DFT results

When SiC (P-6m2, No. 187) (-0.5% biaxial strain parallel to (0001)) is calculated with GFN1-xTB (tight binding) (remark: doubtful: it relaxed to a cell whose proportions differ from the given one's by over 8%), the lowest q = 0 optical phonon frequency ν_opt (minus sign if imaginary) is 12.45 cm^-1.
We ran r2SCAN+rVV10 on Rb2MgTe4 (I-42d, No. 122) and found that its ΔH_f is -0.86 eV atom⁻¹.
When MnCoRhGe (F-43m, No. 216) (transition: Curie) is calculated with PBE force theorem, the force-theorem Weiss temperature is 906 K, the spin-wave bandwidth (magnetic force theorem) is 452 meV and the spin-wave stiffness D from the magnetic force theorem is 628 meV Å².
When BaPbBr2Cl2 (Pc, No. 7) is calculated with DFT (r2SCAN), the crystal density is 5.29 g/cm³ and the cohesive energy (E_coh) is 3.69 eV atom⁻¹.
Experimentally, LiNiO2 (R-3m) has a band gap of 0.4 eV (powder). We ran PBEsol+DMFT at 600 K with U = 12 eV, paramagnetic on LiNiO2 (P21/c, No. 14) (u: 12.0, double counting: following, kelvin: 600) and found that its PM-state E_gap (DMFT) is 0.0 eV, its maximum persistent local magnetic moment along one axis in the paramagnetic state (DMFT) is 1.0 μ_B and its largest instantaneous local magnetic moment along one axis from DMFT is 1.39 μ_B.
We ran r2SCAN+rVV10 on Hg2UO4 (P2/m, No. 10) and found that its atomic volume is 17.0 A^3/atom.
Experimentally, InAs (P63mc) has a highest zone-centre phonon of 217.2 cm⁻¹ (nanostructure, 78 K, Raman scattering). We ran HSE06+D3 on wurtzite InAs (P63mc) (remark: without LO-TO splitting) and found that its highest-frequency Γ mode without LO–TO splitting is 226 cm^-1.
We ran PBE+D3 on thortveitite-type In2Si2O7 (ε_[100] = +1.2%, uniaxial) (remark: doubtful) and found that its hole effective mass m_h* harmonically averaged over directions is 3.108 mₑ.